First-principles data

Formula & Space group & Case & Functional & Coefficient of the T-linear term in the electronic heat capacity [mJ/(mol K²)] & measured \\
\hline
W2CoNi4Cu & P4/mmm & - & PBEsol+DMFT & 48.120 & - \\
Pd2Co3 & I4/mmm & - & PBEsol+DMFT & 114.15 & - \\
Ru2Cu2Co & Immm & - & PBEsol+DMFT & 29.965 & - \\
PtNiGeSi & Pmm2 & at 7.5 gigapascals & PBEsol+DMFT & 2.436 & - \\
FeSi & Pm-3m & at 9 gigapascals & PBEsol+DMFT & 2.000 & FeSi (cubic, P213): Sommerfeld coefficient 5.1 mJ/(mol K²) (linear term below 0.1 K, from defect-induced carriers) \\
Hf3V & Fm-3m & - & PBEsol+DMFT & 43.40 & - \\
CuAgPtNiAl4 & Pmmm & - & PBEsol+DMFT & 4.304 & - \\
V3Cr2 & Fmmm & - & PBEsol+DMFT & 17.595 & - \\
Zr2Ru & P-3m1 & - & PBEsol+DMFT & 9.711 & - \\
ZrNiGe & Pnma & +3% uniaxial strain along [100] & PBEsol+DMFT & 1.704 & - \\
TaIrNi & P6_3/mmc & - & PBEsol+DMFT & 1.653 & - \\
orthorhombic Cr2B & - & - & PBEsol+DMFT & 8.427 & Sommerfeld coefficient 11.1 mJ/(mol K²) (from 2 to 10 K, from the heat capacity, on a polycrystal) \\
Ni2Co3Ge & P-3m1 & - & PBEsol+DMFT & 61.32 & - \\
TiCo3Al2 & P4/mmm & - & PBEsol+DMFT & 17.586 & - \\
Cr2FeGaN & P4/mmm & - & PBEsol+DMFT & 36.480 & - \\
WCo2Ni(100) surface & I-4m2 & 5.3 Å slab & PBEsol+DMFT & 55.52 & - \\
CoCu8 & I4/mmm & - & PBEsol+DMFT & 47.691 & - \\
beta-NbPt3 & - & - & PBEsol+DMFT & 4.424 & - \\
ZrHfNi2Ge4 & P4mm & - & PBEsol+DMFT & 11.400 & - \\
Zr2CrAg & P4/mmm & - & PBEsol+DMFT & 12.588 & - \\
TiPtGa & P63/mmc & - & PBEsol+DMFT & 5.577 & - \\
AlB2-type VB2 & P6/mmm & on the lattice of MnB2 & PBEsol+DMFT & 2.934 & VB2 (P6/mmm): Sommerfeld coefficient 3.99 mJ/(mol K²) (from the heat capacity, on a strongly textured, nearly single-crystalline sample) \\
VWNbS6 & Cm & - & PBEsol+DMFT & 10.485 & - \\
2H-VTe2 & P6_3/mmc & - & PBEsol+DMFT & 21.213 & - \\